At the HSE06+SOC level, MgPTe3 in C2/m, #12 shows an intrinsic S(900 K) along the σ_max axis of -287 μV K⁻¹, an intrinsic Seebeck coefficient along the second most conductive axis at 900 K of -330 μV K⁻¹ and a thermopower S at 900 K (undoped, direction of third-highest electrical conductivity) of -39 μV K⁻¹.
At the DFT-r2SCAN level, Fe3Ir2 (11-2) in C2/m, #12 shows a γ_surf of 2.2 J/m².
According to DFT-r2SCAN, Au2SiS3 in P-1 has a density ρ of 5.24 g/cm^3, a decomposition energy ΔE_d (compound minus competing phases) of 29 meV atom⁻¹ and a cohesive energy of 3.80 eV/atom.
According to DFT-r2SCAN, SrAg2In2 in I4/mmm, #139 has a V_zz at the In nucleus of 2.33 ×10²¹ V/m², an In quadrupolar asymmetry parameter η_Q of 0.00, an absolute value of eQV_zz/h at the indium nucleus of 43.5 MHz and a highest In NQR frequency of 7.25 MHz.
According to r²SCAN+SOC, electrons in C9H9Br2CuN2 in C2/m (remark: The undoped crystal's own electrons and holes change the coefficient by 10 μV/K or more up to 10¹⁹ per cm³ at 300 K, up to 10²⁰ at 600 K and up to 10²¹ at 900 K, and the second set's often at heavier doping and lower temperature too. Those values hang on the gap, and on giving electrons and holes the same relaxation time. r2SCAN usually makes a gap too narrow. HSE06 gives these bands a gap of 1.19 eV) has a peak τ-scaled power factor σS²/τ at 300 K of 6.2 ×10¹⁰ W/(m K² s), a peak τ-scaled power factor σS²/τ at 600 K of 6.7 ×10¹⁰ W/(m K² s) and a peak τ-scaled power factor σS²/τ at 900 K of 6.0 ×10¹⁰ W/(m K² s).
At the DFT-r2SCAN level, ZrTiNb in C2/m, #12 shows a resistivity × MFP, worst axis of 18.9 ×10⁻¹⁶ Ω m².
At the DFT-r2SCAN level, Nd5Pd2O12 (11-2) in C2/m, #12 shows a γ_surf of 0.9 J/m².
According to r²SCAN+U, Na2InNpCl6 in R3, #146 has a distance between the nearest sodium and chlorine atoms of 2.75 angstrom, a distance between the nearest neptunium and chlorine atoms of 2.76 angstrom and a distance between the nearest indium and chlorine atoms of 3.10 angstrom.
According to DFT-r2SCAN, LiCuHfSeS2 in Cmcm, #63 has an effective hole mass parallel to a of 0.22 mₑ, an effective mass of holes in the c direction of 0.79 mₑ and a hole effective mass along b of 8.6 mₑ.
According to DFT-r2SCAN, Zr4Cr2Ge5 in Ibam, #72 has a n(Ge 4p) per atom summed over filled states of 3.0 and an occupied Ge 4p band centre relative to E_F of -3.26 eV.
At the DFT-PBEsol level, V5Ge3 in P63/mcm (+2% uniaxial strain along [1-100]) shows a calculated bandgap energy of 0.0 eV. Measurements on unstrained V5Ge3 (I4/mcm) find a band gap of 0 eV (metallic, no gap).
According to DFT-r2SCAN, La3RuPd in P-1, #2 (remark: metallic, and in good metals electrons carry most of the heat) has a K/G of 2.71, a longitudinal wave velocity of 2.97 km/s, a transverse speed of sound of 1.48 km/s, an average sound speed v_avg of 1.66 km/s, a Debye temperature T_D of 161 K and an amorphous limit of the lattice thermal conductivity of 0.35 W/m-K.
According to r²SCAN+rVV10, Fm-3m Th(111) on Pn-3m Cu2O(111) (remark: this method failed a lab check: work of separation) has an interfacial work of separation of 4.65 J/m².
At the r²SCAN+U shifted to the HSE06 gap level, NdMnO4 in I41/amd, #141 shows a RI at 589 nm (polarization ⊥ c) of 2.07 and a n_c(589 nm) of 2.27.
According to DFT-HSE06, SnGe7Te8 (01-15) in R3m, #160 (top layer 4 Te, then 3 Ge, from the bulk band edges) has a CBM depth below vacuum of 3.9 eV.
At the DFT-r2SCAN level, CdS in R3m, #160 shows a lowest zone-center optical phonon frequency (negative if imaginary) of 33.87 cm-1, an ε_∞ (isotropic average) of 5.448 and a directionally averaged long-wavelength refractive index of 2.334. In experiments on CdS (wurtzite, P63mc), the electronic permittivity is 5.31 and the refractive index is 2.529.
According to DFT-r2SCAN, KLa2TaO6 in C2/m has a mean on-site force constant Φ_ii of K of 52 N/m, a mean on-site force constant Φ_ii of La of 198 N/m, a mean on-site force constant Φ_ii of Ta of 663 N/m and a mean on-site force constant Φ_ii of O of 181 N/m.
According to r²SCAN with HSE06 band edges, Nb_{W} in WN2 in Fd-3m, #227 (atomic chemical potentials pinned by the products of host decomposition) has a defect formation energy of the +1 charge state for E_F at the valence band edge of 2.57 eV, a defect formation energy of the 0 charge state for E_F at the valence band edge of 2.05 eV and a defect formation energy of the -1 charge state for E_F at the valence band edge of 2.39 eV.
At the HSE06+SOC level, free holes in MgIn2Te2Se2 in C2, #5 shows a peak τ-scaled power factor σS²/τ at 300 K of 13 ×10¹⁰ W/(m K² s), a peak τ-scaled power factor σS²/τ at 600 K of 32 ×10¹⁰ W/(m K² s) and a peak τ-scaled power factor σS²/τ at 900 K of 48 ×10¹⁰ W/(m K² s).
At the DFT-r2SCAN level, NpB2 in P6/mmm, #191 (remark: doubtful) shows a B_0 of 138 GPa.
At the DFT-r2SCAN level, FeCuAl2 in P4/mmm shows a volume per atom of 13 A^3/atom.
At the MS-PBEl level, Nb3Si in Pmmn, #59 shows a volume per atom of 17 A^3/atom. In experiments on Nb3Si (Pm-3m), the volume is 18.79 Å³/atom (diffraction).
At the r²SCAN+U level, NaTlUBr6 in P-31c, #163 shows a n(Br 4p) per atom summed over filled states of 5.3 and a Br 4p-band center vs. VBM (occupied states) of -1.91 eV.
According to DFT-r2SCAN, Pd3PtZn4 in Pmmm, #47 has a DOS at the Fermi level of 0.28 per eV per atom.
According to r²SCAN with HSE06 band edges, Sn vacancy in Ag2MgSnS4 in P-42m (remark: further charges may be stable) has a ZPL for capture of a valence-band hole (initial charge state 0) of 0.91 eV.
According to DFT-r2SCAN, NiPdCu4 in P4/mmm has a ħω_p (intraband, unscreened) of 5.94 eV, a localized surface plasmon resonance quality factor −ε_1/ε_2 at 633 nm of 0.59, a percentage of solar radiation absorbed by an opaque slab of 32 %, a daylight transmittance of a 10 nm film of 26 %, a spectral extent of optical hyperbolicity of 0.00 eV and a mean imaginary dielectric constant ε₂ due to interband transitions at wavelengths of 800 to 2500 nm of 34.
At the DFT-r2SCAN level, RhGa3 in Cmcm shows a Δ_SC of 0.23 meV, a superconducting gap spread of 42 %, a London penetration depth λ_L of 56 nm, a coherence length in the superconducting state of 370 nm, a renormalized Sommerfeld coefficient γ_0(1 + λ_ep) of 4.5 mJ/(K² mol of formula units) and a spin-summed Fermi-level DOS of 0.31 per eV per atom.
At the DFT-HSE06 level, Ga2In2P3As in Cc shows a total energy with respect to the Cmm2-ordered phase of 6.444 meV atom⁻¹.
According to DFT-HSE06, RbNa2Mn3(P2O7)2Cl in C2/c, #15 has a size of the largest magnetic moment inside any manganese atomic sphere of 4.23 Bohr magnetons.
According to r²SCAN shifted to the HSE06 gap, Ba3YAl2O8 in P2/c, #13 has a n_b(589 nm) of 1.83, a 589 nm refractive index along an indicatrix axis inclined at 11° to a of 1.90 and a refractive index at 589 nm at 15° to the c axis of 2.33.
At the DFT-r2SCAN level, Y2NiZn5 in Cmcm shows a reflectance at 450 nm of 53 %, a reflectance at 550 nm of 65 %, a reflectance at 633 nm of 67 % and a reflectance at 650 nm of 68 %.
At the DFT-r2SCAN level, Bi2Pd3O8 in C2/m shows an energy above the convex hull of 110 meV atom⁻¹, a cohesive energy of 3.79 eV/atom, a density ρ of 8.01 g/cm^3 and a DFT+SOC formation energy of -0.676 eV/atom.